Simulation summary

tetragonal Al$_2$AuLiS$_4$ (space group I-4, tetragonal); DFT (PBEsol); Debye temperature Θ$_D$ from the average sound velocity: 275.2 K
hcp Zr; DFT (PBEsol); volumetric mass density: 6.74 g/cc; E$_{compound}$ − E$_{competing}$ phases: 10 meV per atom; DOS(E$_F$): 0.99 per eV per atom [lab value: density 6.5 g/cm³ (α)]
rhombohedral Co$_3$Fe$_2$ (space group R-3m, rhombohedral), (0001)-oriented surface, 4.0-Å-thick slab; PBEsol+DMFT; largest long-lived d-shell local moment in the paramagnetic state: 2.390 Bohr magnetons; largest instantaneous d-shell magnetic moment: 2.664 Bohr magnetons
orthorhombic Hf$_2$Zn$_3$ (space group Cmcm, orthorhombic); r2SCAN meta-GGA; Fermi-level DOS including spin-orbit effects: 0.63 per eV per atom; cohesive energy with SOC: 3.54 eV atom⁻¹
hexagonal LiPd(10-10) deposited on perovskite KMgH$_3$(110); r2SCAN+rVV10 with HSE06 band edges (remark: this method failed a lab check: a barrier's change between two metals on one substrate); n-type barrier height: 1.00 eV; p-type barrier height: 2.61 eV
orthorhombic C$_3$GeSi$_3$Sn (space group Amm2, orthorhombic); HSE06 hybrid DFT; computed band gap: 0.00 eV
triclinic C$_3$H$_7$O$_8$Yb (space group P-1, triclinic); HSE06 hybrid DFT; computed min. direct gap: 4.80 eV
cubic Co$_6$Sc$_{12}$Zn (space group Im-3, cubic); r2SCAN meta-GGA; magnetization M: 0.04 μ_B/atom
monoclinic CoI$_3$ (space group C2/m, monoclinic), 2D form, 1-layer slab; DFT-LDA; surface IP: 5.56 eV
orthorhombic CuSn (space group Cmcm, orthorhombic); r2SCAN meta-GGA; V/N: 18.2 A^3/atom [lab value: CuSn (P63/mmc): volume 19.33 Å³/atom (diffraction)]
body-centered tetragonal In(110) on top of tetragonal BiOF(001); r2SCAN+rVV10 (remark: this method failed a lab check: work of separation); separation work: 0.389 J/m^2
monoclinic Cd$_2$Cl$_6$Hg (space group C2/m, monoclinic); r2SCAN+rVV10; E$_{hull}$: 11 meV per atom; cohesion energy: 2.48 eV atom⁻¹; volumetric mass density: 4.73 g/cc; spin-orbit-corrected formation energy per atom: -1.217 eV atom⁻¹
orthorhombic B$_3$FeMn (space group Cmcm, orthorhombic); r2SCAN meta-GGA; elastic tensor component C$_{11}$: 337 GPa; elastic tensor component C$_{12}$: 117 GPa; elastic tensor component C$_{13}$: 108 GPa; elastic tensor component C$_{22}$: 499 GPa; elastic tensor component C$_{23}$: 120 GPa; elastic tensor component C$_{33}$: 521 GPa
La3MoN5 (space group I4/mcm); r2SCAN + SOC (remark: The undoped crystal's own electrons and holes change the coefficient by 10 μV/K or more up to 10¹⁹ per cm³ at 900 K, and the second set's often at heavier doping and lower temperature too. Those values hang on the gap, and on giving electrons and holes the same relaxation time. r2SCAN usually makes a gap too narrow. HSE06 gives these bands a gap of 1.48 eV); undoped conductivity σ along lattice vector a divided by scattering time τ at 600 K: 0.0016 ×10¹⁸ per Ω m s; undoped conductivity σ along lattice vector a divided by scattering time τ at 900 K: 0.068 ×10¹⁸ per Ω m s; c-axis electrical conductivity per relaxation time σ/τ of the undoped material at 600 K: 0.00041 ×10¹⁸ per Ω m s; c-axis electrical conductivity per relaxation time σ/τ of the undoped material at 900 K: 0.018 ×10¹⁸ per Ω m s
barium monoferrite (BaFe$_2$S$_4$) (space group I4/m, tetragonal); r2SCAN shifted to the HSE06 gap; computed absorption onset energy minus bandgap: 0.30 eV; direct absorption onset at α = 10 μm⁻¹: 2.68 eV; absorption coefficient at 589 nm from direct transitions: 0.00 per μm; ideal solar conversion efficiency of a 0.5 micron thick PV cell without phonon-assisted absorption: 8.3 %
trigonal NaU(SO$_4$)$_2$·H$_2$O (space group P3$_2$21, trigonal); r2SCAN+U; magnitude of the U spin magnetic moment with spin-orbit coupling: 2.49 Bohr magnetons; total spin moment (SOC included): 2.90 μB per formula unit
monoclinic Au$_2$MgMnO$_6$ (space group C2/c, monoclinic); HSE06 hybrid DFT; computed band gap: 2.37 eV
tetragonal CaCuF$_6$Rb$_2$ (space group P4/mmm, tetragonal); r2SCAN meta-GGA; VB1–VB2 splitting in the spin channel of the VBM: 1.24 eV
ScRhGa5 (space group P4/mmm), Pd substituting for Rh, 1 in 4; DFT (PBEsol); substitutional energy: 0.40 eV
monoclinic NOTa (space group C2/m, monoclinic), under biaxial strain of -1.2% in the (100) plane; r2SCAN meta-GGA; softest optical mode frequency at q = 0 (negative if unstable): 74.54 cm-1; mean electronic dielectric constant ε$_∞$: 6.696; zero-frequency electronic refractive index (directional average): 2.588
LiNiCl4 (space group P-1); r2SCAN+U+rVV10; E$_{hull}$: 102 meV per atom; volumetric mass density: 2.92 g/cc
Na2ThGeSe4 (space group P2/m); r2SCAN+rVV10 shifted to the HSE06 gap; computed absorption onset energy minus bandgap: 0.78 eV; direct absorption onset at α = 10 μm⁻¹: 3.01 eV; absorption coefficient at 589 nm from direct transitions: 0.00 per μm; ideal solar conversion efficiency of a 0.5 micron thick PV cell without phonon-assisted absorption: 7.5 %
Ba5AuI5 (space group C2/m); r2SCAN+rVV10; average on-site force constant of Ba: 49 N/m; average on-site force constant of Au: 50 N/m; average on-site force constant of I: 35 N/m
tetragonal BaCdFP (space group P4/nmm, tetragonal), hole carriers; r2SCAN + SOC; S (600 K, doping 1e+18 cm⁻³): 668 μV/K; S (600 K, doping 1e+19 cm⁻³): 470 μV/K; S (600 K, doping 1e+20 cm⁻³): 273 μV/K; S (600 K, doping 1e+21 cm⁻³): 85 μV/K